DFT results

In2SeS, atomically thin sheet, 180°-twisted bilayer, S-on-In stacking by HSE06@PBE → calculated lowest direct bandgap 1.908 eV
AlBP2 (P-4m2, tetragonal), -2.25% (110) biaxial strain, out-of-plane dimension fixed by PBE0@PBE → calculated lowest direct bandgap 1.857 eV
HfCaO2S (P4/mmm, tetragonal), at 6 GPa by GW (G0W0@PBE) → calculated lowest direct bandgap 4.228 eV
LuOF (R-3m) by HSE06@PBE → calculated lowest direct bandgap 7.280 eV
SnSe (tin selenide), atomically thin sheet, cell parameters taken from GeSe by HSE → calculated lowest direct bandgap 1.700 eV
zincblende boron phosphide, -0.5% [111] uniaxial strain by GGA-PBE → calculated lowest direct bandgap 3.366 eV [measured: BP (F-43m): smallest direct gap = 4.25 eV (film, photo- and electroreflectance)]
calcium zinc nitride (Ca2ZnN2) (I4/mmm, tetragonal) by GGA-PBE → calculated lowest direct bandgap 1.028 eV [measured: smallest direct gap = 1.9 eV (crystalline Ca2ZnN2, powder)]
cesium silver yttrium chloride (Cs2AgYCl6) (Fm-3m, cubic) by HSE06@PBE → calculated lowest direct bandgap 5.949 eV
GaBP2 (R3m, rhombohedral), +3% [11-20] uniaxial strain by GGA-PBE → calculated lowest direct bandgap 0.955 eV
sodium tantalum nitride (NaTaN2) (R-3m, rhombohedral), -2.4% (11-20) biaxial strain, out-of-plane dimension fixed by HSE06@PBE → calculated lowest direct bandgap 3.010 eV
AlBN2 (R3m), -0.5% uniaxial strain along [0001] by PBE0@PBE → calculated lowest direct bandgap 6.047 eV
O3-RhNaO2, (0001) in-plane biaxial strain of -3% by WC → calculated lowest direct bandgap 1.341 eV [measured: unstrained RhNaO2 (R-3m): band gap = 1.8 eV (298 K, UV-vis diffuse reflectance)]
Sb2SSeTe (P21/m, monoclinic), atomically thin sheet, 2L by HSE → calculated lowest direct bandgap 0.815 eV
B2NP (P3m1, trigonal), (0001) in-plane biaxial strain of +0.75% by PBE0 → calculated lowest direct bandgap 2.667 eV
CdHgSSe (P3m1), -1.6% uniaxial strain along [0001] by HSE → calculated lowest direct bandgap 0.517 eV
WS2 (P63/mmc), +2% uniaxial strain along [11-20] by LDA → calculated lowest direct bandgap 1.769 eV [measured: unstrained WS2 (P63/mmc): smallest direct gap = 1.97 eV (spectroscopic ellipsometry)]